Calculated properties

1. pseudowollastonite-type SrGeO3 (space group C2/c): G0W0@r2SCAN minimum direct gap from r²SCAN-based G₀W₀ 6.48 eV, G₀W₀/r²SCAN gap difference E<sub>g</sub>(direct) − E<sub>g</sub>(fundamental) 0.06 eV [experiment: SrGeO3 (cubic perovskite, Pm-3m): smallest direct gap = 3.5 eV]
2. CaIn<sub>3</sub>P<sub>3</sub> (calcium indium phosphide) (space group P3m1), start: r²SCAN: G0W0@r2SCAN minimum direct gap from r²SCAN-based G₀W₀ 1.32 eV, G₀W₀/r²SCAN gap difference E<sub>g</sub>(direct) − E<sub>g</sub>(fundamental) 0.00 eV
3. BiRuTe (bismuth ruthenium telluride) (space group P2<sub>1</sub>/c), start: r²SCAN: G0W0@r2SCAN minimum direct gap from r²SCAN-based G₀W₀ 0.99 eV, G₀W₀/r²SCAN gap difference E<sub>g</sub>(direct) − E<sub>g</sub>(fundamental) 0.33 eV
4. LiSrSb (space group Pnma), start: r²SCAN: G0W0@r2SCAN minimum direct gap from r²SCAN-based G₀W₀ 1.62 eV, G₀W₀/r²SCAN gap difference E<sub>g</sub>(direct) − E<sub>g</sub>(fundamental) 0.00 eV
5. Ca<sub>2</sub>BeP<sub>2</sub> (calcium beryllium phosphide) (space group Ibam), start: r²SCAN: G0W0@r2SCAN minimum direct gap from r²SCAN-based G₀W₀ 2.20 eV, G₀W₀/r²SCAN gap difference E<sub>g</sub>(direct) − E<sub>g</sub>(fundamental) 0.30 eV
6. KHgO (potassium mercury oxide) (space group I4/mmm), start: r²SCAN: G0W0@r2SCAN minimum direct gap from r²SCAN-based G₀W₀ 3.05 eV, G₀W₀/r²SCAN gap difference E<sub>g</sub>(direct) − E<sub>g</sub>(fundamental) 0.29 eV
7. TlPSe₂S (space group Immm, No. 71), start: r²SCAN: G0W0@r2SCAN minimum direct gap from r²SCAN-based G₀W₀ 2.26 eV, G₀W₀/r²SCAN gap difference E<sub>g</sub>(direct) − E<sub>g</sub>(fundamental) 0.01 eV
8. BaTi<sub>2</sub>N<sub>2</sub>Se<sub>2</sub> (space group Immm): G0W0@r2SCAN minimum direct gap from r²SCAN-based G₀W₀ 1.03 eV, G₀W₀/r²SCAN gap difference E<sub>g</sub>(direct) − E<sub>g</sub>(fundamental) 0.00 eV